Compound; Space group; Case; Functional; Remark; Result; experimental value
LiIn; Fd3̄m, #227; -; r²SCAN0; -; lattice constant a 6.776 Å; a = 6.781 Å (NaTl type, powder, 200 K, X-ray Guinier diffraction)
B₂PAs; I4̄2d, #122; -; HSE06; -; "lattice constant a 4.647 Å; lattice constant c 9.280 Å; density 4.227 g/cm³; mean distance to the nearest neighbour 1.988 Å; shortest distance between two atoms 1.963 Å"; -
Sn4S2SeTe; I-4m2; at 1.5 GPa; r2SCAN; -; "lattice constant a 5.987 Å; lattice constant c 11.87 Å; density 5.818 g/cm³; mean distance to the nearest neighbour 2.882 Å; mean distance from the Sn site to its 6 nearest neighbours 2.987 Å"; -
monoclinic PbCrO₄; -; -; MS2; -; "lattice constant a 6.765 Å; lattice constant b 7.434 Å; lattice constant c 8.704 Å; cell angle β 126.84 degrees"; b = 7.438 Å (single crystal, single-crystal X-ray diffraction, on the paper's own axes)
SrHfO₃; Cmcm, #63; biaxial ε∥ = +2%, (001) plane; r2SCAN; -; "lattice constant a 8.293 Å; lattice constant b 8.391 Å; lattice constant c 8.068 Å; density 7.433 g/cm³; mean distance to the nearest neighbour 2.197 Å; shortest distance from Sr to its first shell of neighbours 2.596 Å"; unstrained SrHfO3 (orthorhombic perovskite, Pnma): density 7.6 g/cm³
In₂Al₃AsBi₄; R3m, #160; -; r2SCAN; -; "lattice constant a 4.509 Å; lattice constant c 55.61 Å; density 6.213 g/cm³; mean distance to the nearest neighbour 2.733 Å"; -
Mn₄AlC₂As; P6̄m2, #187; spin-unpolarized; r2SCAN; -; "lattice constant a 2.907 Å; lattice constant c 11.71 Å; density 6.700 g/cm³; mean distance to the nearest neighbour 2.092 Å"; -
fergusonite LaNbO4; C2/c; -; r2SCAN; -; "lattice constant a 7.395 Å; lattice constant b 11.56 Å; lattice constant c 5.237 Å"; a = 7.358, b = 11.538, c = 5.213 Å (single crystal, single-crystal X-ray diffraction, on the paper's own axes)
PtAu; R-3m; -; r2SCAN; -; "lattice constant a 2.830 Å; lattice constant c 14.09 Å; density 19.98 g/cm³; mean distance to the nearest neighbour 2.830 Å; mean distance from Pt to its 12 nearest neighbours 2.846 Å"; -
Hg₃ZnTe₄; R3m, #160; -; r2SCAN; -; "lattice constant a 4.564 Å; lattice constant c 44.86 Å; density 7.249 g/cm³; mean distance to the nearest neighbour 2.770 Å"; -
TiWCoPt; Pmmm, #47; iridium replacing platinum, 1 out of 8; r2SCAN; -; "lattice constant a 3.678 Å; lattice constant b 3.844 Å; lattice constant c 3.954 Å; mean distance from the doped site to its 12 nearest neighbours 2.697 Å; change in volume per atom -0.117 %"; -
ZrPtAl; P6̄2m, #189; -2% strain applied along the [11̄00] axis; r2SCAN; -; "lattice constant a 6.718 Å; lattice constant c 4.030 Å; density 9.825 g/cm³; mean distance to the nearest neighbour 2.659 Å; shortest distance from Al to its first shell of neighbours 2.578 Å; longest distance from Al to its first shell of neighbours 3.183 Å"; -
theta-TaN; P-6m2; -; r2SCAN; -; "lattice constant a 2.936 Å; lattice constant c 2.885 Å; density 15.03 g/cm³; mean distance to the nearest neighbour 2.226 Å; mean distance from Ta to its 6 nearest neighbours 2.226 Å"; "a = 2.934, c = 2.883 Å (powder XRD refinement); TaN (phase not stated): density 14.4 g/cm³"
BS₂; P2₁/c, #14; tellurium replacing sulfur (site 2 of 4), 6.25% Te substitution; r²SCAN+D3(BJ); -; "lattice constant a 6.983 Å; lattice constant b 10.51 Å; lattice constant c 7.837 Å; mean distance from the doped site to its nearest neighbour 2.138 Å; change in volume per atom 3.128 %"; -
Sc3Al2N5; R-3m; -; r2SCAN; -; "lattice constant a 3.071 Å; lattice constant c 37.37 Å"; -
VWB₄; Pmmm, #47; -2% strain applied along the [100] axis; r2SCAN; -; "lattice constant a 2.968 Å; lattice constant b 3.146 Å; lattice constant c 5.263 Å; density 9.394 g/cm³; mean distance to the nearest neighbour 1.921 Å; shortest distance from W to its first shell of neighbours 2.344 Å"; -
SrCu₄Sn₂; I4/mcm, #140; biaxial ε∥ = -1.2%, (001) plane; r2SCAN; -; "lattice constant a 8.085 Å; lattice constant c 7.810 Å; density 7.536 g/cm³; mean distance to the nearest neighbour 2.651 Å; shortest distance from Sn to its first shell of neighbours 2.646 Å; longest distance from Sn to its first shell of neighbours 2.715 Å"; unstrained SrCu4Sn2 (I4/mcm): a = 8.176, c = 7.799 Å (single crystal, diffraction)
PrAgPb; P6₃mc, #186; -; PBEsol; not the ground state; "lattice constant a 4.828 Å; lattice constant c 7.558 Å; density 9.928 g/cm³; mean distance to the nearest neighbour 2.960 Å; shortest distance between two atoms 2.861 Å"; -
8H-ZnS; -; biaxial ε∥ = +1.2%, (112̄0) plane; HSE06; -; "lattice constant a 3.859 Å; lattice constant c 25.36 Å; density 3.998 g/cm³; mean distance to the nearest neighbour 2.356 Å; shortest distance from Zn to its first shell of neighbours 2.355 Å; longest distance from Zn to its first shell of neighbours 2.369 Å"; "unstrained ZnS (8H, P63mc): a = 3.82, c = 24.96 Å; unstrained ZnS (phase not stated): density 4 g/cm³"
D019 Ti₃Al; -; biaxial ε∥ = +1%, (112̄0) plane; r2SCAN; -; "lattice constant a 5.779 Å; lattice constant c 4.677 Å; density 4.226 g/cm³; mean distance to the nearest neighbour 2.813 Å; shortest distance from Ti to its first shell of neighbours 2.801 Å; longest distance from Ti to its first shell of neighbours 2.968 Å"; "unstrained Ti3Al (Ni3Sn type, P63/mmc): a = 5.73 Å; unstrained Ti3Al (P63/mmc): density 4.2 g/cm³"
Cr₃Si; Pm3̄n, #223; palladium replacing silicon, 1 out of 8; r2SCAN; -; "lattice constant a 4.498 Å; mean distance from the doped site to its 12 nearest neighbours 2.565 Å; change in volume per atom 1.231 %"; -
MoN; P3m1, #156; tungsten replacing molybdenum, 1 out of 18; r2SCAN; -; "lattice constant a 2.863 Å; lattice constant c 2.841 Å; mean distance from the doped site to its 6 nearest neighbours 2.149 Å; change in volume per atom 0.084 %"; -
Sc₃BPb; R3̄m, #166; aluminum replacing lead, 1 out of 7; r2SCAN; -; "lattice constant a 6.608 Å; lattice constant c 8.088 Å; mean distance from the doped site to its 12 nearest neighbours 3.264 Å; change in volume per atom -0.363 %"; -
V6O13; C2/m; -; vdW-DF-cx; -; "lattice constant a 11.827 Å; lattice constant b 3.669 Å; lattice constant c 10.075 Å; cell angle β 100.71 degrees"; a = 11.922, b = 3.68, c = 10.138 Å (on the paper's own axes)
In₂AlN₂As; Imm2, #44; tin replacing indium, 1 out of 10; r2SCAN; -; "lattice constant a 3.710 Å; lattice constant b 10.61 Å; lattice constant c 5.285 Å; mean distance from the doped site to its 3 nearest neighbours 2.163 Å; change in volume per atom 0.668 %"; -
CuAl₃; I4/mmm, #139; gallium replacing aluminum (site 1 of 2), 1 out of 24; r2SCAN; -; "lattice constant a 3.892 Å; lattice constant c 7.773 Å; mean distance from the doped site to its 12 nearest neighbours 2.766 Å; change in volume per atom 0.020 %"; -
monoclinic wolframite ScNbO₄; -; gallium replacing niobium, 1 out of 4; r2SCAN; -; "lattice constant a 4.801 Å; lattice constant b 5.693 Å; lattice constant c 5.119 Å; mean distance from the doped site to its 6 nearest neighbours 1.984 Å; change in volume per atom -0.227 %"; -
Zr₆WPt; I4/mmm, #139; -0.8% strain applied along the [110] axis; r2SCAN; -; "lattice constant a 4.696 Å; lattice constant c 15.01 Å; density 9.294 g/cm³; mean distance to the nearest neighbour 2.925 Å; shortest distance from Zr to its first shell of neighbours 2.875 Å; longest distance from Zr to its first shell of neighbours 3.861 Å"; -
MgHf₄N₅; I4/m, #87; +0.75% strain applied along the [001] axis; r2SCAN; -; "lattice constant a 7.083 Å; lattice constant c 4.503 Å; density 11.88 g/cm³; mean distance to the nearest neighbour 2.221 Å; shortest distance from Mg to its first shell of neighbours 2.219 Å; longest distance from Mg to its first shell of neighbours 2.252 Å"; -